First-principles data

| formula | symmetry | system | observed | functional | remark | result |
|---|---|---|---|---|---|---|
| Fe2Pd8Au | - | thin film exposing the (001) face, about 12 Å thick (on the ordered crystal's own axes), with Pt for the outermost Pd | - | HSE12s | doubtful: the cells may be in different spin or electronic states, so their differences needn't come from the stated change | net magnetic moment μ 0.91 μB/atom |
| Sc3Mg2Cu2 | Cmmm, orthorhombic | - | - | r2SCAN | - | unscreened Drude plasma energy 3.90 eV; minimum unscreened plasma energy over polarizations 2.86 eV; energy of the lowest plasmon mode 12.47 eV; Q_LSP (−ε′/ε″) at 633 nm 0.44; opaque-surface solar absorptance α_sol 36 %; daylight transmittance of a 10 nm film 33 % |
| YFe3Ge2 | C2/m, monoclinic | - | - | r2SCAN | - | n(Y 4d) per atom summed over filled states 2.2; yttrium 4d band centre (filled states only, Fermi level at zero) -2.49 eV; n(Fe 3d) per atom summed over filled states 6.8; iron 3d band centre (filled states only, Fermi level at zero) -2.68 eV; n(Ge 4s) per atom summed over filled states 1.4; germanium 4s band centre (filled states only, Fermi level at zero) -9.43 eV |
| BaGa4Se7 | Pc, monoclinic | - | a = 7.625, b = 6.511, c = 14.702 Å (X-ray diffraction, on the paper's own axes) | vdW-DF-cx | - | a 7.637 Å; b-axis lattice constant 6.517 Å; cell length c 14.659 Å; β angle 121.17 degrees |
| Pr12N7F2 (001) surface | C2/m, monoclinic | - | - | RPBE | - | DFT-RPBE adsorption energy E_ads of N -1.11 eV |
| Cu2ZnO4 | Fd-3m, cubic | - | - | r2SCAN | - | lattice vibrational free energy at 50 K 68 meV per atom; lattice vibrational free energy at 100 K 67 meV per atom; lattice vibrational free energy at 200 K 60 meV per atom; lattice vibrational free energy at 298 K 45 meV per atom; lattice vibrational free energy at 600 K -34 meV per atom; lattice vibrational free energy at 1000 K -195 meV per atom |
| InN | - | - | formation enthalpy = -19.3 kJ/mol (wurtzite) | HSEsol | - | enthalpy of formation -0.02 eV/atom |
| GeP2S6 | R3, rhombohedral | - | - | TASK | - | theoretical band-gap energy 1.61 eV |
| Na3OsCl8 | C222, orthorhombic | - | - | r2SCAN+rVV10 | - | absolute value of the spin moment μS at the Os site (SOC included) 1.52 Bohr magnetons |
| Be2Zn2Te3Se | C2, monoclinic | - | - | HSE06 | - | average distance from Te to its 4 nearest neighbors 2.544 Å; average distance from Se to its 4 nearest neighbors 2.381 Å |
| BiO2 | C2/c | temperature: 300 | - | Boltzmann equation in PET-MAD, on a structure that the potential relaxed and DFT didn't | - | fractional contribution of the wave-like channel to κph at T = 300 K from the BTE using a machine-learning potential (MLP) 5.93 %; τ_4ph⁻¹/τ_tot⁻¹ for heat-carrying phonons at T = 300 K (machine-learned potential, Boltzmann equation) 7.6 %; phonon mean free path at 50% cumulative lattice thermal conductivity at 300 K (BTE, machine-learning potential) 17.1 nm; MLIP lattice thermal conductivity in the a direction at 300 K from the phonon BTE 5.03 W/m-K; bb component of the lattice thermal conductivity tensor at 300 K (BTE with MLIP force constants) 4.09 W/m-K; c-axis phonon thermal conductivity κph at T = 300 K (Boltzmann transport equation, MLFF) 5.25 W/m-K |
| Zn3BeS4 | R3m, rhombohedral | - | - | r2SCAN+rVV10 | - | ρ 3.82 g/cm3; formation energy with respect to competing phases 36 meV per atom; cohesive energy 3.66 eV/atom |
| Ti5Co4Au | P4/mmm, tetragonal | - | - | r2SCAN + SOC | - | m_orb(Au) for M ∥ c 0.009 Bohr magnetons |
| Cd5S4Te | I-4m2, tetragonal | - | - | LDA | - | enthalpy of formation -0.59 eV/atom |
| Ce(IO3)4 | P42/n, tetragonal | - | - | r2SCAN+rVV10 | - | theoretical SOC-corrected minimum direct gap 1.76 eV |
| Cs2Cd5SnSe8 | Cc, monoclinic | - | - | HSE06 | - | theoretical band-gap energy 1.89 eV |